* B$_4$HfNb (space group Pmmm, orthorhombic): PET-OMAD-S (machine-learned potential) mean coefficient of linear thermal expansion at T = 300 K 6.620 ppm/°C, average Grüneisen parameter at 300 K 1.673, C$_p$(300 K) 100.08 J/(mol K), third-law entropy at 298.15 K 84.54 J/(mol K)
* NaInSe2 (space group R-3m): PET-OMAD-S (machine-learned potential) third-law entropy at 298.15 K 161.04 J/(mol K)
* molybdenum diboride (MoB2) (space group P6$_3$/mmc, hexagonal): PET-OMAD-S (machine-learned potential) third-law entropy at 298.15 K 36.63 J/(mol K)
* B2AlAs3 (space group I-4m2): PBEsol third-law entropy at 298.15 K 122.28 J/(mol K)
* RbSbZn (space group P6$_3$/mmc, hexagonal), temperature: 300: self-consistent phonons (a learned potential corrected by r²SCAN+rVV10, on DFT's structure as the potential relaxed it when warm) lowest static phonon frequency in the supercell at 300 K (SCPH, r2SCAN-corrected potential) 24 cm^-1, static-limit frequency of the lowest-lying mode that doubles the unit cell, from SCPH at 300 K with a machine-learned potential corrected to the r2SCAN level 24 cm^-1, lowest static optical phonon frequency at Γ (SCPH, r²SCAN-corrected potential, 300 K) 37 cm^-1, degree of anharmonicity at 300 K (SCPH, machine-learned potential corrected to r2SCAN+rVV10) 0.23, vibrational free energy at 300 K from SCPH with an r2SCAN-corrected potential -63.3 meV/atom, vibrational entropy at 300 K from SCPH with an r2SCAN-corrected machine-learning potential 137.4 J/(mol K)
* zircon-type lutetium orthovanadate (LuVO4) (space group I4$_1$/amd, tetragonal): PBEsol mean coefficient of linear thermal expansion at T = 300 K 3.873 ppm/°C, average Grüneisen parameter at 300 K 0.694, C$_p$(300 K) 112.20 J/(mol K), third-law entropy at 298.15 K 122.40 J/(mol K) [experiment: linear thermal expansion coefficient 6.34 10⁻⁶/K (zircon, 298 to 1273 K, average over axes, high-temperature XRD)]
* TaW$_2$ (space group Fmmm, orthorhombic): PBEsol lowest optical-branch frequency at the BZ center (negative for an imaginary mode) 119.8 cm^-1, mean coefficient of linear thermal expansion at T = 300 K 4.741 ppm/°C, average Grüneisen parameter at 300 K 1.643, C$_p$(300 K) 72.66 J/(mol K), third-law entropy at 298.15 K 100.29 J/(mol K)
* L21 AlNi$_2$Zr: PBEsol with the coupling to phonons Sommerfeld constant γ 14.32 mJ/(mol K²) [experiment: Sommerfeld coefficient 13.668 mJ/(mol K²) (Heusler)]
* Ag$_3$Al (space group Pm-3m, cubic): PBEsol mean coefficient of linear thermal expansion at T = 300 K 17.44 ppm/°C, average Grüneisen parameter at 300 K 2.517, C$_p$(300 K) 100.72 J/(mol K), third-law entropy at 298.15 K 157.92 J/(mol K) [experiment: Ag3Al (P4332): heat capacity 100 J/(mol K) (290 to 373 K, mean over 17-100 C); Ag3Al (cubic): linear thermal expansion coefficient 21.1 10⁻⁶/K (298 K)]
* SrCd2Ge2 (space group I4/mmm): PET-OMAD-S (machine-learned potential) lowest optical-branch frequency at the BZ center (negative for an imaginary mode) 38.51 cm^-1, mean coefficient of linear thermal expansion at T = 300 K 20.88 ppm/°C, average Grüneisen parameter at 300 K 1.786, C$_p$(300 K) 125.75 J/(mol K), third-law entropy at 298.15 K 228.50 J/(mol K)
* CuPt (space group P4/mmm, tetragonal): PET-OMAD-S (machine-learned potential) mean coefficient of linear thermal expansion at T = 300 K 13.81 ppm/°C, average Grüneisen parameter at 300 K 2.720, C$_p$(300 K) 49.34 J/(mol K), third-law entropy at 298.15 K 73.94 J/(mol K)
* wurtzite cadmium selenide (CdSe): PBEsol lowest optical-branch frequency at the BZ center (negative for an imaginary mode) 29.86 cm^-1, mean coefficient of linear thermal expansion at T = 300 K 3.449 ppm/°C, linear thermal expansivity normal to the c-axis at 300 K 3.840 ppm/°C, average Grüneisen parameter at 300 K 0.382, C$_p$(300 K) 48.18 J/(mol K), third-law entropy at 298.15 K 86.54 J/(mol K) [experiment: linear thermal expansion coefficient 3.8 10⁻⁶/K (300 K), linear thermal expansion coefficient 4.4 10⁻⁶/K (wurtzite, in the basal plane, 300 K), heat capacity 49.6 J/(mol K) (wurtzite, 298 K), standard entropy 80.3 J/(mol K) (298 K)]
* ordered Zr$_{0.5}$Ti$_{0.5}$C (space group P4/mmm, tetragonal): PBEsol mean coefficient of linear thermal expansion at T = 300 K 6.259 ppm/°C, average Grüneisen parameter at 300 K 1.711, C$_p$(300 K) 37.04 J/(mol K), third-law entropy at 298.15 K 30.06 J/(mol K)
* cubic Laves phase SrPd2 (space group Fd-3m): PBEsol lowest optical-branch frequency at the BZ center (negative for an imaginary mode) 80.92 cm^-1, mean coefficient of linear thermal expansion at T = 300 K 12.62 ppm/°C, average Grüneisen parameter at 300 K 1.782, C$_p$(300 K) 75.00 J/(mol K), third-law entropy at 298.15 K 120.84 J/(mol K)
* RuSiV (space group F-43m, cubic): PBEsol lowest optical-branch frequency at the BZ center (negative for an imaginary mode) 209.2 cm^-1, mean coefficient of linear thermal expansion at T = 300 K 6.467 ppm/°C, average Grüneisen parameter at 300 K 1.495, C$_p$(300 K) 71.10 J/(mol K), third-law entropy at 298.15 K 84.78 J/(mol K)
* C$_2$NTaZr$_2$ (space group P-3m1, trigonal): PBEsol lowest optical-branch frequency at the BZ center (negative for an imaginary mode) 134.4 cm^-1, mean coefficient of linear thermal expansion at T = 300 K 5.438 ppm/°C, linear thermal expansivity normal to the c-axis at 300 K 4.882 ppm/°C, linear expansion coefficient α$_{∥c}$ at 300 K 6.551 ppm/°C, average Grüneisen parameter at 300 K 1.710, C$_p$(300 K) 114.96 J/(mol K)
* CeGePd (space group Pnma, orthorhombic): a learned potential, quasi-harmonic to first order, at constant pressure, on a structure that the potential relaxed and DFT didn't constant-pressure heat capacity at 300 K from a machine-learning potential 74.4 J/(mol K)
* LiLuPd2 (space group Fm-3m, #225): a learned potential, quasi-harmonic to first order, at constant pressure, on a structure that the potential relaxed and DFT didn't constant-pressure heat capacity at 300 K from a machine-learning potential 95.6 J/(mol K)
* wurtzite indium arsenide (InAs) (space group P6$_3$mc, hexagonal): PET-OMAD-S (machine-learned potential) lowest optical-branch frequency at the BZ center (negative for an imaginary mode) 40.01 cm^-1, mean coefficient of linear thermal expansion at T = 300 K 6.724 ppm/°C, linear thermal expansivity normal to the c-axis at 300 K 7.503 ppm/°C, linear expansion coefficient α$_{∥c}$ at 300 K 5.166 ppm/°C, average Grüneisen parameter at 300 K 0.753, C$_p$(300 K) 47.86 J/(mol K) [experiment: InAs (F-43m): linear thermal expansion coefficient 5.3 10⁻⁶/K (298 K), linear thermal expansion coefficient 4.52 10⁻⁶/K (298 K), Grüneisen parameter 0.54 (298 K); InAs (cubic, F-43m): heat capacity 47.78 J/(mol K); InAs (zincblende, F-43m): linear thermal expansion coefficient 5.3 10⁻⁶/K]
* rock-salt lead selenide (PbSe): PET-OMAD-S (machine-learned potential) mean coefficient of linear thermal expansion at T = 300 K 22.01 ppm/°C, average Grüneisen parameter at 300 K 2.192, C$_p$(300 K) 51.36 J/(mol K), third-law entropy at 298.15 K 105.34 J/(mol K) [experiment: linear thermal expansion coefficient 19.4 10⁻⁶/K (298 K), Grüneisen parameter 1.65 (NaCl type), heat capacity 50.2 J/(mol K) (cubic, 298 K), standard entropy 102.5 J/(mol K) (clausthalite, 298.15 K)]
* B$_2$Co$_2$LaNi (space group Cmmm, orthorhombic): PBEsol, harmonic, at constant volume PBEsol harmonic phonon heat capacity C$_V$ at 298 K 126.0 J/(mol K)
* calcite-type cadmium carbonate (CdCO3): PBEsol lowest optical-branch frequency at the BZ center (negative for an imaginary mode) 89.05 cm^-1, mean coefficient of linear thermal expansion at T = 300 K 8.248 ppm/°C, average Grüneisen parameter at 300 K 1.010, C$_p$(300 K) 81.85 J/(mol K), third-law entropy at 298.15 K 98.00 J/(mol K) [experiment: linear thermal expansion coefficient 18.98 10⁻⁶/K (calcite type, along c, 298 K), heat capacity 82.39 J/(mol K) (G0_2 (calcite type), 298.15 K), standard entropy 25.2 cal/(mol K) (298 K)]
* 2H-silver (Ag): PBEsol lowest optical-branch frequency at the BZ center (negative for an imaginary mode) 72.78 cm^-1, mean coefficient of linear thermal expansion at T = 300 K 17.13 ppm/°C, linear thermal expansivity normal to the c-axis at 300 K 17.82 ppm/°C, linear expansion coefficient α$_{∥c}$ at 300 K 15.75 ppm/°C, average Grüneisen parameter at 300 K 2.466, C$_p$(300 K) 25.39 J/(mol K) [experiment: Ag (Fm-3m): linear thermal expansion coefficient 19 10⁻⁶/K (at STP), linear thermal expansion coefficient 19.7 10⁻⁶/K; Ag (fcc, Fm-3m): Grüneisen parameter 2.4 (298 K, from expansion, compressibility and heat capacity), heat capacity 25.3 J/(mol K) (298 K)]
* ClLaO$_2$Pb (space group Cmcm, orthorhombic), temperature: 300: self-consistent phonons (a learned potential corrected by PBEsol, on DFT's structure as the potential relaxed it when warm) S$_{vib}$(300 K) from SCPH with a PBEsol-corrected MLIP 162.5 J/(mol K), dynamical stabilization temperature (SCPH, PBEsol-corrected potential) 0.0 K
* AsGa$_2$N (space group P-4m2, tetragonal): PBEsol mean coefficient of linear thermal expansion at T = 300 K 6.551 ppm/°C, average Grüneisen parameter at 300 K 0.949, C$_p$(300 K) 86.80 J/(mol K), third-law entropy at 298.15 K 105.32 J/(mol K)
* NiS$_6$Ti$_3$ (space group R-3, rhombohedral), double counting: fixed, kelvin: 600: PBEsol+DMFT at 600 K with a fixed double counting, paramagnetic DMFT gap in the paramagnetic phase 0.0 eV, effective mass enhancement from dynamical mean-field theory 1.5, Sommerfeld coefficient γ per formula unit from DMFT 13.7 mJ/(mol K²), DMFT long-time local moment along one axis in the paramagnetic state, maximum over sites 0.3 Bohr magnetons, maximum root-mean-square z component of the instantaneous local moment in DMFT 1.51 Bohr magnetons [experiment: Ni0.3333TiS2 (alloy): band gap 0 eV (a metal, no gap), Sommerfeld coefficient 10 mJ/(mol K²)]
* L12 AuCu$_3$ (space group Pm-3m, cubic), at 12 GPa: PBEsol lowest optical-branch frequency at the BZ center (negative for an imaginary mode) 142.4 cm^-1, mean coefficient of linear thermal expansion at T = 300 K 9.760 ppm/°C, average Grüneisen parameter at 300 K 2.113, C$_p$(300 K) 96.16 J/(mol K), third-law entropy at 298.15 K 129.80 J/(mol K) [experiment: Cu0.75Au0.25 (Pm-3m) at ambient pressure: heat capacity 24.5 J/(mol K) (298.15 K, isothermal calorimetry), standard entropy 37.15 J/(mol K) (S(298.15 K) - S(0) from isothermal calorimetry); AuCu3 (AuCu3 I, ordered, Pm-3m) at ambient pressure: linear thermal expansion coefficient 15.9 10⁻⁶/K (293 K)]
* PdGa (space group P213): PBEsol lowest optical-branch frequency at the BZ center (negative for an imaginary mode) 99.55 cm^-1, mean coefficient of linear thermal expansion at T = 300 K 12.96 ppm/°C, average Grüneisen parameter at 300 K 2.228, C$_p$(300 K) 49.28 J/(mol K), third-law entropy at 298.15 K 71.50 J/(mol K)
* sodium tetrafluoroaluminate (NaAlF4) (space group Pnma, orthorhombic): a learned potential, harmonic, on a structure that the potential relaxed and DFT didn't upper-to-lower edge frequency ratio of the lowest phonon band gap (machine-learning potential, 1 if no gap) 1, E$_{ZP}$ (ML potential) 62.0 meV/atom, S$_{vib}$ (298 K, MLIP) 127.2 J/(mol K)
* Nb$_3$O$_6$Ti (space group R-3, rhombohedral): r²SCAN+U, harmonic, at constant volume C$_V$ at 298 K (harmonic, r²SCAN+U) 190 J/(mol K)
* AlB2-type scandium diboride (ScB2), at 15 GPa: PET-OMAD-S (machine-learned potential) lowest optical-branch frequency at the BZ center (negative for an imaginary mode) 465.2 cm^-1, mean coefficient of linear thermal expansion at T = 300 K 5.856 ppm/°C, linear thermal expansivity normal to the c-axis at 300 K 4.084 ppm/°C, linear expansion coefficient α$_{∥c}$ at 300 K 9.401 ppm/°C, average Grüneisen parameter at 300 K 1.471, C$_p$(300 K) 46.02 J/(mol K) [experiment: ScB2 (P6/mmm) at ambient pressure: linear thermal expansion coefficient 7.1 10⁻⁶/K (293 to 873 K, average over directions), linear thermal expansion coefficient 4.9 10⁻⁶/K (along c, 303 to 1373 K)]
* PrNi4In (space group F-43m): a learned potential, quasi-harmonic to first order, at constant pressure, without any electrons' part, on a structure that the potential relaxed and DFT didn't constant-pressure heat capacity at 300 K from a machine-learning potential 145.8 J/(mol K)